Simulation summary

With DFT (PBEsol), we obtain for ScGaGeTe (No. 11) (2 + 2 superlattice) a volume of 22.9 Å³/atom.
With HSE12s, we obtain for In5Te6 (No. 12) a volume of 30.9 Å³/atom.
Calculations on wurtzite InP (P63mc) (-2.4% uniaxial strain along [11-20]) with DFT-LDA yield a volume of 24.3 Å³/atom. Experimentally, unstrained InP (F-43m) has a volume of 25.03 Å³/atom (diffraction).
With PET-MAD-S 1.6 (machine-learned potential), we obtain for Sc2AsSe (Pmmn) a volume of 20.5 Å³/atom.
With OFR2, we obtain for ScInPbBr6 (No. 149) a volume of 34.7 Å³/atom.
With RPBE, we obtain for D022 TiAl3 (I4/mmm) a volume of 16.3 Å³/atom.
Calculations on Sr2Au17 (R-3m) with r2SCAN meta-GGA yield a volume of 19.9 Å³/atom.
With r2SCAN meta-GGA, we obtain for Mg2Au3 (No. 43) a volume of 17.5 Å³/atom.
Calculations on CoPd4Cu (No. 123) with r2SCAN meta-GGA yield a volume of 13.8 Å³/atom.
Calculations on InGa6P5As2 (R3m) (-1.5% uniaxial strain along [11-20]) with PET-OMat-S (machine-learned potential) yield a volume of 22.2 Å³/atom.
Calculations on LuTiNO2 (I212121) with r²SCAN+D3(BJ)-ATM yield a volume of 11.2 Å³/atom.
Calculations on La2MnCdAs2O2 (P-4m2) with r2SCAN meta-GGA yield a volume of 20.1 Å³/atom.
With r2SCAN meta-GGA, we obtain for Y2PtN2 (I4/mmm) a volume of 15.0 Å³/atom.
With r²SCAN+U, we obtain for SrMn(SeO4)2 (No. 148) a volume of 13.2 Å³/atom.
Calculations on Zr2GeBiTe2 (No. 115) with rev-vdW-DF2 yield a volume of 24.0 Å³/atom.
Calculations on Y6Rh5Cu (No. 65) with r2SCAN meta-GGA yield a volume of 20.1 Å³/atom.
With r2SCAN meta-GGA, we obtain for Ti5VNiPd (No. 25) (+3% biaxial strain in the (100) plane) a volume of 15.5 Å³/atom.
With PET-OMat-S+D3(BJ) (machine-learned potential), we obtain for chalcopyrite copper aluminium diselenide a volume of 21.3 Å³/atom. Measurements on CuAlSe2 (I-42d) find a volume of 21.54 Å³/atom (diffraction).
With DFT-LDA, we obtain for FrK2TaO4 (No. 121) a volume of 20.4 Å³/atom.
With DFT (PBEsol), we obtain for Y2Au2ZnHg2 (P1) a volume of 20.9 Å³/atom.
Calculations on Zr3NiRhPtAl3 (No. 174) with r2SCAN meta-GGA yield a volume of 16.9 Å³/atom.
Calculations on SrPd2In4 (Pnma) with r2SCAN meta-GGA yield a volume of 22.5 Å³/atom.
With r2SCAN meta-GGA, we obtain for ordered In0.25Al0.75N (No. 38) (-2.4% uniaxial strain along [100]) a volume of 11.5 Å³/atom.
Calculations on KTbP2O7·2H2O (P21/c) with r2SCAN meta-GGA yield a volume of 12.1 Å³/atom.